First-principles data

compound  symmetry  system  theory  remark  result  measured
InNi3  I4/mmm  -  r²SCAN  -  energy above hull 87 meV/atom; cohesive energy 4.11 eV/atom; states at Fermi level 0.87 per eV per atom; unenhanced Sommerfeld coefficient 8.24 mJ/(mol K²); density 9.55 g/cm³  InNi3 (P63/mmc): Sommerfeld coefficient = 51.6 mJ/(mol K²) (with the phonons' share taken from Ni₃Sn, at a low temperature, from the heat capacity, on a sintered polycrystal)
glassy Al14.7Hf12.2Si8.9O64.2  -  -  r2SCAN+rVV10  a learned potential made the glass  vibrational entropy at 300 K 1.94 k_B per atom; zero-point energy 86.0 meV/atom  -
Sc2Ti3Si4  P21/c  -  r²SCAN  -  energy above hull 0.0 meV/atom; cohesive energy 5.40 eV/atom; states at Fermi level 0.70 per eV per atom; unenhanced Sommerfeld coefficient 14.85 mJ/(mol K²); density 3.88 g/cm³  -
LaCa6Sr2  P-6m2  -  r²SCAN  -  energy above hull 54 meV/atom; cohesive energy 2.17 eV/atom; states at Fermi level 0.67 per eV per atom; unenhanced Sommerfeld coefficient 14.31 mJ/(mol K²); density 2.24 g/cm³  -
MnFe5Ni  R3m  -  PBEsol+DMFT  -  electronic heat capacity coefficient γ 65.184 mJ/(mol K²)  -
ZnIrLa4  F-43m  -  r²SCAN  -  energy above hull 11 meV/atom; cohesive energy 4.51 eV/atom; states at Fermi level 0.70 per eV per atom; unenhanced Sommerfeld coefficient 9.90 mJ/(mol K²); density 7.68 g/cm³; formation energy with spin-orbit coupling -0.450 eV/atom  -
PdNi6Fe5  Cmmm  -  r²SCAN  -  energy above hull 33 meV/atom; cohesive energy 4.70 eV/atom; states at Fermi level 0.70 per eV per atom; unenhanced Sommerfeld coefficient 19.8 mJ/(mol K²); density 8.87 g/cm³  -
La3RuAg  Pnma  -  r2SCAN+rVV10, harmonic  -  ratio of the lowest phonon gap's upper edge to its lower (1 if there is no gap) by r2SCAN 1.16; zero-point energy by r2SCAN 15.4 meV per atom; vibrational entropy at 298 K by r2SCAN 251.5 J/(mol K)  -
InRh2P  Pmmn  -  a learned potential, harmonic, at constant volume, without any electrons' part, on a structure that the potential relaxed and DFT didn't  -  harmonic heat capacity at 298 K by a learned potential 91.2 J/(mol K)  -
RuTlTeO6  P312  (11-20) surface, 5.3 Å film  PBEsol+DMFT  -  electronic heat capacity coefficient γ 9.981 mJ/(mol K²)  -
GaRbTe2  I-42d  -  first-order quasi-harmonic phonons in HSE06+D3 (with r2SCAN's k-mesh correction)  -  mean linear thermal expansion at 300 K by HSE06 22.8 10⁻⁶/K; mean Grüneisen parameter at 300 K by HSE06 1.19; thermal pressure coefficient at 300 K by HSE06 1.37 MPa/K; Reuss bulk modulus at 300 K by HSE06 18.6 GPa; heat capacity at constant pressure at 300 K by HSE06 99.2 J/(mol K); volume at 300 K with vibrations by HSE06 35.46 Å³ per atom  -
RhTaSi  P2_1/m  -  r²SCAN  -  energy above hull 38 meV/atom; cohesive energy 6.87 eV/atom; states at Fermi level 0.31 per eV per atom; unenhanced Sommerfeld coefficient 2.22 mJ/(mol K²); density 11.87 g/cm³; formation energy with spin-orbit coupling -0.851 eV/atom  -